Calculated properties

r²SCAN run on Y3SeS2 [Immm] finished: closest Y–S contact distance = 2.74 Å, closest Y–Se contact distance = 2.80 Å
HSE06 run on Ag2GeO3 [P212121] finished: calculated smallest direct band-gap energy Eg,dir = 1.33 eV
B3PW91 run on C2N4Sn [Pn-3m] finished: strong-absorption onset (α = 10 μm⁻¹) = 6.644 eV, 589 nm reflectivity = 3.738 %, refractive index at 589 nm = 1.479, k (589 nm) = 0.000, refractive index at 193 nm = 2.014, k (193 nm) = 0.047
r²SCAN run on Dy4Zn5Ge6 [Cmc21] finished: closest Zn–Ge contact distance = 2.49 Å, closest Ge–Ge contact distance = 2.50 Å, closest Dy–Ge contact distance = 2.88 Å
r²SCAN run on CuOSbSe2Sr [P21/m], (100) slab, top layer Se, then Sb finished: displacement of surface selenium atoms away from the middle of the slab = -0.07 Å
r²SCAN run on alpha-CuI2O6 finished: Néel temperature TN = 8.6 K, molecular-field ordering temperature = 12 K, paramagnetic Curie temperature θp = 1.8 K, width of the magnon spectrum = 11 meV, maximum magnon velocity v_max = 2.8 km s⁻¹, velocity of the slowest spin waves = 1.4 km s⁻¹ [experiment: Néel temperature = 8 K (by magnetic susceptibility, on a powder), Curie-Weiss temperature = -2.5 K (fitted from 8 to 300 K, by magnetic susceptibility, on a powder)]
GW (G0W0@r²SCAN) run on Ba6HfO8 [Fm-3m] finished: calculated minimum vertical band gap = 3.741 eV
r²SCAN with HSE06 band edges run on SrAgSF [P4/nmm], Ag on Sr's site (remark: The perfect crystal gains by a distortion that a defect or a carrier set off in another calculation, so it is probably unstable at 0 K, and these numbers are for the undistorted form) finished: (1-/0) CTL above the VBM = 0.05 eV, (1-/0) CTL below the CBM = 2.27 eV
r²SCAN run on Ba3Zn8Al3 [Immm] finished: Re(ε) at 633 nm = -4.7, optical dielectric constant (imaginary part, 633 nm) = 25
r²SCAN run on Ba2H3NO6 [P-62m] (remark: signs depend on the cell's orientation) finished: electro-optic tensor element r11 = -0.43 pm/V
GGA-PBEsol run on Mg2O4Si [Fd-3m] finished: calculated minimum vertical band gap = 4.926 eV [experiment: Mg2O4Si (forsterite, Pnma): band gap = 8.7 eV (300 K, normal-incidence specular reflectance)]
HSE06+SOC run on 2H-CuO2Y [P63/mmc], conduction electrons finished: thermopower S with 1e+18 carriers/cm³ at 900 K = -718 μV/K, thermopower S with 1e+19 carriers/cm³ at 900 K = -520 μV/K, thermopower S with 1e+20 carriers/cm³ at 900 K = -324 μV/K, thermopower S with 1e+21 carriers/cm³ at 900 K = -148 μV/K
r²SCAN+U+rVV10 run on Mn(SO4)(OH)·2H2O [P21/c] finished: Bader partial charge averaged over Mn sites = 1.95 e, Bader partial charge averaged over H sites = 0.65 e, Bader partial charge averaged over S sites = 4.10 e, Bader partial charge averaged over O sites = -1.33 e
r²SCAN+rVV10 run on film of TmIn3(110) (Pm-3m) on ScAs(100) (Fm-3m) finished: W_sep = 1.29 J/m2, minimum atom–atom distance between film and substrate = 2.76 Å, contact potential difference = -0.709 eV
HSE06 run on rock-salt CTh finished: magnetization M = 0.00 μB/atom
r²SCAN+SOC run on fluorite-type BaF2, conduction electrons finished: thermopower S with 1e+18 carriers/cm³ at 600 K = -502 μV/K, thermopower S with 1e+19 carriers/cm³ at 600 K = -307 μV/K, thermopower S with 1e+20 carriers/cm³ at 600 K = -140 μV/K, thermopower S with 1e+21 carriers/cm³ at 600 K = -101 μV/K
r²SCAN run on OSc3Zn [Pm-3m] finished: magnetization M = 0.00 μB/atom
r²SCAN run on AuCuNa2Te2 [P-6m2] finished: ΔEf = -0.59 eV/atom
r²SCAN shifted to the HSE06 gap run on F7PuTi [P21] finished: calculated absorption onset relative to the band gap = 0.01 eV, direct-transition absorption onset at α = 10 × 10⁴ cm⁻¹ = 2.39 eV, direct optical absorption coefficient α at λ = 589 nm = 0.00 per μm, theoretical maximum power conversion efficiency of a 0.5 μm thick solar cell from direct absorption = 17.0 %
r²SCAN run on In4Pd2SrY [Amm2] finished: ΔEf = -0.70 eV/atom
HSE06 run on MgXe2 [P4/nmm] finished: calculated fundamental gap including spin–orbit effects = 0.00 eV
r²SCAN with HSE06 band edges run on Cs5BiMo4O16 [C2/c], Bi vacancy, in the growth that favours it most (remark: further charges may be stable) finished: formation energy ΔEf with the Fermi level at the center of the bandgap = 2.67 eV
r²SCAN+rVV10 run on KP [P212121], neutral V_K defect, site 4a at 0.17 0.34 0.78, K-rich finished: unrelaxed E_form = 1.88 eV
r²SCAN run on MgPdUO6 [P312] finished: optical dielectric constant calculated with r2SCAN = 6.10